Computed values

Sr2RhCuAl4 (Amm2) by DFT-r2SCAN -> V/N 21.8 A^3/atom
Cs₃GeS₃Te (C2/m) by DFT-r2SCAN -> V/N 42.1 A^3/atom
Ge (Cmcm) by DFT-PBEsol -> V/N 24.6 A^3/atom; vs observed: Ge (Fd-3m): volume 22.63 Å³/atom (diffraction)
AlCNSi (P3m1), biaxially strained by +3% in the (112̄0) plane by vdW-DF3-opt1 -> V/N 11.0 A^3/atom
O₆RuY₂Zn (Pmmm) by DFT-r2SCAN -> V/N 12.0 A^3/atom
Bi₂RuSc₃Y₃ (P6̄2m) by r²SCAN+rVV10 -> V/N 25.4 A^3/atom
Ga₃PtSc₄ (Amm2) by DFT-r2SCAN -> V/N 19.3 A^3/atom
Al₂O₄Zn spinel, -2.25% axial strain in the [110] direction by DFT-r2SCAN -> V/N 9.3 A^3/atom; vs observed: unstrained Al2O4Zn (Fd-3m): volume 9.44 Å³/atom (diffraction)
PdPt₃Se₃Te₅ (R3) by DFT-PBEsol -> V/N 22.0 A^3/atom
AgAl₅Te₈ (P4̄2m) by r²SCAN+rVV10 -> V/N 31.1 A^3/atom
Ti3GeTe8 (P2) by DFT-PBEsol -> V/N 26.7 A^3/atom
Cu24OTe16 (Pmm2) by DFT-r2SCAN -> V/N 19.1 A^3/atom
BeCdS₂ (Pmc2₁) by DFT-r2SCAN -> V/N 19.2 A^3/atom
CoGePd₃Si₃ (Pm) by DFT-PBEsol -> V/N 14.0 A^3/atom
BiMoNaO₈W (I4̄) by DFT-r2SCAN -> V/N 13.2 A^3/atom
CuFeGa₄O₈ (I4̄m2) by r²SCAN+U -> V/N 10.4 A^3/atom
Au₂Ca₂Sr₃ (C2/m) by DFT-r2SCAN -> V/N 36.2 A^3/atom
CoGaU (P6̄2m), biaxially strained by +0.8% in the (0001) plane by DFT-r2SCAN (remark: doubtful) -> V/N 16.8 A^3/atom
NbSi₄Ti₂Zr (Pmmm) by DFT-r2SCAN -> V/N 15.7 A^3/atom
F₁₀Fe₃Mn (P1) by r²SCAN+U -> V/N 13.2 A^3/atom
AlC₂NbTi₂ (P3m1) by MACE-MPA-0 (machine-learned potential) -> V/N 13.0 A^3/atom
CsScVBr6 (P312) by r²SCAN+U+rVV10 -> V/N 36.2 A^3/atom
K3FeO2 (P41212) by DFT-r2SCAN -> V/N 22.2 A^3/atom; vs observed: volume 21.39 Å³/atom (diffraction)
Hf3Bi (Cmcm) by DFT-r2SCAN -> V/N 23.0 A^3/atom
CoHfSi (P4/nmm) by DFT-r2SCAN -> V/N 14.5 A^3/atom
MgS₃Zn₂ (P3m1), biaxially strained by +1% in the (0001) plane by DFT-r2SCAN -> V/N 20.8 A^3/atom
AsBSi₂ (I4̄2d), pressure: 4.5 GPa by DFT (LDA) -> V/N 15.3 A^3/atom
AgAuGa₄Pt₂ (Pm) by DFT-r2SCAN -> V/N 16.7 A^3/atom
AlCZr₂ (R3m) by r²SCAN+SOC -> V/N 17.4 A^3/atom
monazite-type BiPO4 (P21/c) by DFT-r2SCAN -> V/N 12.4 A^3/atom; vs observed: BiPO4 (P21/m): volume 13.44 Å³/atom (diffraction)
ottemannite Sn2S3 (Pnma) by vdW-DF-cx -> V/N 22.9 A^3/atom; vs observed: volume 23.34 Å³/atom (diffraction)
Au₂Ta₉ (P4/nmm) by DFT-r2SCAN -> V/N 17.8 A^3/atom